DFT results

Calculations on Li3Ni4O8 in C2/m, no. 12 with r2SCAN+U yield a largest atomic magnetic moment of 0.97 μ_B and a magnetic energy difference ΔE = E_other − EFM (lowest-energy other order) of -5 meV per magnetic atom.

With r2SCAN+U, we obtain for CdMn3O6 in R3, no. 146 (remark: the magnetic order is undecided) a largest atomic magnetic moment of 4.04 μ_B, a saturation magnetic polarisation Js of 1.19 T and a magnetic energy difference ΔE = E_other − EFM (lowest-energy other order) of 1 meV per magnetic atom.

Calculations on LiCo2F6 in P4_2/mnm, no. 136 with r2SCAN (remark: the magnetic order is undecided) yield a largest atomic magnetic moment of 2.89 μ_B and a saturation magnetic polarisation Js of 0.85 T.

With PBE, we obtain for K2OsO4 in I4/mmm a largest atomic magnetic moment of 0.38 μ_B, a saturation magnetic polarisation Js of 0.13 T, an absolute DOS spin polarization at EF of 68 % and a magnetic energy difference ΔE = E_other − EFM (lowest-energy other order) of 0.0 meV per magnetic atom.

Calculations on perovskite LuNiO3 in Pnma, no. 62 with r2SCAN+rVV10 yield a largest atomic magnetic moment of 1.32 μ_B, a saturation magnetic polarisation Js of 0.23 T and a magnetic energy difference ΔE = E_other − EFM (lowest-energy other order) of 13 meV per magnetic atom. Experiment gives it an ordered moment of 1.4 μB (for Ni, the larger of two Ni sites' moments, at 2 K, by neutron diffraction, on a powder).

With r2SCAN+rVV10, we obtain for K2Co(CO3)2 in P2_1, no. 4 a largest atomic magnetic moment of 2.57 μ_B and a saturation magnetic polarisation Js of 0.00 T.

With r2SCAN+rVV10, we obtain for VKrF4 in P4/mbm, no. 127 a largest atomic magnetic moment of 0.74 μ_B, a saturation magnetic polarisation Js of 0.00 T and a magnetic energy difference ΔE = E_other − EFM (lowest-energy other order) of -13.8 meV per magnetic atom.

Calculations on Li3Mn2CAs2 in C2/m, no. 12 with r2SCAN yield a largest atomic magnetic moment of 4.01 μ_B, a saturation magnetic polarisation Js of 0.00 T and a magnetic energy difference ΔE = E_other − EFM (lowest-energy other order) of -445 meV per magnetic atom.